[HSEsol] La₁₂Mo₁₁ReON₃₅ [P1, #1]: formation energy = -1.0 eV per atom
[r²SCAN+rVV10] ordered CdI₀.₅Cl₁.₅ [Cm, #8]: formation energy = -1.3 eV per atom
[PET-MAD-S 1.6 (machine-learned potential)] Zr3C2Si [P63/mmc]: formation energy = -1.0 eV per atom
[r²SCAN] Ta5MnRu6 [Immm]: formation energy = -0.4 eV per atom
[r²SCAN+rVV10] Ga₂CrTe₄ [P3̄m1, #164]: formation energy = -0.4 eV per atom
[r²SCAN] Pd₂AgZn₂ [P4/mbm, #127]: formation energy = -0.4 eV per atom
[HSE06] WMo2 [P-1]: formation energy = 0.0 eV per atom
[r²SCAN+rVV10] Na4NpO5 [I4/m]: formation energy = -2.5 eV per atom; vs experiment: formation enthalpy -2300 kJ/mol (298.15 K, solution calorimetry)
[AM05] MgCdZnSe₃ [P1, #1] (remark: doubtful: it includes the strain energy of another functional's geometry): formation energy = -0.8 eV per atom
[PBEsol] NaBeP [P-6m2]: formation energy = -0.4 eV per atom
[optB88-vdW] monazite-type strontium chromate(VI): formation energy = -2.7 eV per atom; vs experiment: formation enthalpy -1435 kJ/mol (monoclinic)
[LDA] ordered CaSnSb₀.₅P₀.₅ [P4mm, #99] (remark: doubtful: it includes the strain energy of another functional's geometry): formation energy = -0.7 eV per atom